Crystal, Symmetry, System, experiment, Method, Result
ZrHg3Se2Br6, C2/c, -, -, HSE, calculated band gap 3.10 eV
NiAsS, P213, -, -, GGA-PBEsol, density of states within about 0.4 eV of the Fermi level 0.491 states/eV per atom; shear modulus (Hill average) 68.11 GPa; Young's modulus (Hill average) 173.9 GPa; elastic constant C11 245.7 GPa; elastic constant C12 71.91 GPa; elastic constant C44 57.84 GPa
K5Cl4I, P4/mmm, -, -, r²SCAN, calculated smallest direct gap 4.409 eV
TlLiO2, R-3m, -, -, r2SCAN+rVV10, formation energy -1.28 eV/atom
CuErSb2, P4/nmm, -, -, r²SCAN, formation energy -0.65 eV/atom
Na6Ga19N18, P3m1, -, -, "r2SCAN, for the best-conducting or the mean polarisation", energy of the lowest plasmon for the best-conducting or the mean polarisation 2.00 eV
AlB2-type NbB2, P6/mmm, no spin, -, r²SCAN, bulk modulus 297 GPa
Rh3Se8, R-3, -, -, r²SCAN, density 7.16 g/cm³; energy above competing phases -34 meV/atom; cohesive energy 3.78 eV/atom; states at Fermi level 0.27 per eV per atom
zincblende boron antimonide, -, -, -, GGA-PBE, calculated band gap 0.79 eV
Ti4NiS8, F-43m, -, -, r²SCAN, density 3.52 g/cm³; energy above competing phases 13 meV/atom; cohesive energy 5.03 eV/atom; states at Fermi level 0.19 per eV per atom
Mg2Ca3Sb2Te2, R-3m, -, -, r²SCAN, density 4.06 g/cm³; energy above competing phases 5 meV/atom; cohesive energy 3.49 eV/atom
MoAsTe, R-3m, -, -, HSE, calculated band gap 1.04 eV
NiAs-type CuSn, -, -, volume 19.33 Å³/atom (diffraction), LDA, volume 17.7 Å³/atom
CrNa4Se2Br3, R-3m, -, -, r²SCAN, formation energy -1.49 eV/atom
VInF3, R-3, -, -, r²SCAN, net magnetic moment 0.00 μB/atom
zincblende cadmium telluride, -, "biaxial ε∥ = +1.5%, (001) plane", unstrained CdTe (F-43m): band gap 1.45 eV (bulk), B3PW91, calculated smallest direct gap 1.746 eV
CrInRb2Cl6, Fm-3m, -, -, r2SCAN+U+rVV10, density 3.24 g/cm³; energy above competing phases 48 meV/atom
fluorite cadmium fluoride, -, under 2.5 GPa, CdF2 (Fm-3m) at ambient pressure: band gap 8.0 eV (approximate value), HSE06@PBE, calculated band gap 5.18 eV
Zn3MgS4, P3m1, "under biaxial strain of +1.5% in the (0001) plane, other dimensions fixed", -, PET-OMat-S (machine-learned potential), lowest optical phonon at the zone centre (negative if imaginary) 54.83 cm⁻¹
Heusler InAu2Ce, -, -, -, r²SCAN, shear modulus 17 GPa; Young's modulus 48 GPa
Ni2TiHfSi2, Pmn21, -, -, GGA-PBE, density 7.91 g/cm³; cohesive energy 5.91 eV/atom; states at Fermi level 0.14 per eV per atom
MoO3·H2O, P21, -, -, r2SCAN+rVV10, volume 10.0 Å³/atom
kotulskite (PdTe), P63/mmc, -, "density 9.18 g/cm³ (kotulskite, nickeline type), cohesive energy 626 kJ/mol, or 3.24 eV per atom (heats of formation)", r²SCAN, density 8.94 g/cm³; energy above competing phases 23 meV/atom; cohesive energy 3.54 eV/atom; states at Fermi level 0.53 per eV per atom
CrBiRb5O3, P21/m, -, -, r²SCAN, density 3.62 g/cm³; cohesive energy 3.15 eV/atom